Simulation summary

Be₂SiS₄ (P4̄2m, no. 111), temperature: 300 by Boltzmann equation in PET-MAD, on a structure that the potential relaxed and DFT didn't => wave-like tunneling fraction of κ_L at 300 K from the Boltzmann transport equation with a machine learning potential 1.49 %, proportion of heat-carrying phonon scattering due to 4-phonon interactions at 300 K (Peierls-Boltzmann equation, machine-learning force field) 5.4 %, phonon mean free path at which the normalized cumulative κ_L reaches 0.5 (BTE with an MLFF, T = 300 K) 72.9 nm, lattice contribution to the a-axis thermal conductivity at 300 K (MLFF + BTE) 16.95 W/m·K, lattice thermal conductivity along the b axis at 300 K from the Boltzmann transport equation with a machine-learning potential 16.95 W/m·K, κ_L,c(300 K) from MLIP + phonon BTE 16.77 W/m·K
FeTi₄(PO₄)₆ (P1̄, no. 2) by r2SCAN+U shifted to the HSE06 gap => absorption threshold for vertical transitions at α = 1 μm⁻¹ 3.01 eV, calculated blueshift of the absorption onset from the bandgap 0.00 eV, absorption threshold for vertical transitions at α = 10 μm⁻¹ 4.17 eV, direct-transition absorption coefficient α(589 nm) 0.00 per μm, ideal solar cell efficiency η (thickness L = 0.5 μm, direct absorption) 1.9 %
BaVPO6 (P312) by DFT-r2SCAN => lowest q = 0 optical phonon frequency ν_opt (minus sign if imaginary) -104.1 cm^-1, mean clamped-ion dielectric constant 4.303, orientationally averaged refractive index in the long-wavelength limit 2.074
germanium oxide (GeO₂) (P2/m, no. 10), temperature: 300 by DFT-HSE06 => lattice thermal conductivity along the c axis at 300 K (BTE, HSE06) 18.82 W/m·K [lab value: GeO2 (P42/mnm): thermal conductivity = 52.9 W/(m K) (film, 1100 nm, along c, 300 K, time-domain thermoreflectance)]